Computed values

* MgBe2(PO4)2 (P-3c1): a hybrid's calculation of manganese's light (HSE06 ΔSCF on r2SCAN+U's structure, scaled to measurement) photon energy of Mn(II) emission 2.31 eV
* CdZrBr6 (P-31c, No. 163): a hybrid's calculation of manganese's light (HSE06 ΔSCF on r2SCAN+U's structure, scaled to measurement) photon energy of Mn(II) emission 1.908 eV
* KCaCl3 (Cmcm, No. 63): a hybrid's calculation of manganese's light (HSE06 ΔSCF on r2SCAN+U's structure, scaled to measurement) photon energy of Mn(II) emission 2.13 eV
* MgAl2GeN4 (Pmn2_1, No. 31): a hybrid's calculation of manganese's light (HSE06 ΔSCF on r2SCAN+U's structure, scaled to measurement) photon energy of Mn(II) emission 2.036 eV
* ZnSO4 (I-4, No. 82): a hybrid's calculation of manganese's light (HSE06 ΔSCF on r2SCAN+U's structure, scaled to measurement) photon energy of Mn(II) emission 2.372 eV
* CaSi2Se5 (Cmce), ion: Mn2+: a hybrid's calculation of manganese's light (HSE06 ΔSCF on r2SCAN+U's structure, scaled to measurement) photon energy of Mn(II) emission 1.51 eV
* ilmenite-type MgGeO3 (R-3): a hybrid's calculation of manganese's light (HSE06 ΔSCF on r2SCAN+U's structure, scaled to measurement) photon energy of Mn(II) emission 1.828 eV
* diopside-type CaMgGe2O6: a hybrid's calculation of manganese's light (HSE06 ΔSCF on r2SCAN+U's structure, scaled to measurement) photon energy of Mn(II) emission 1.87 eV
* Li2SrBr4 (Imma, No. 74): a hybrid's calculation of manganese's light (HSE06 ΔSCF on r2SCAN+U's structure, scaled to measurement) photon energy of Mn(II) emission 2.07 eV
* LiSrAlF6 (LiSAF), ion: Mn2+, site: Sr: a hybrid's calculation of manganese's light (HSE06 ΔSCF on r2SCAN+U's structure, scaled to measurement) photon energy of Mn(II) emission 2.5 eV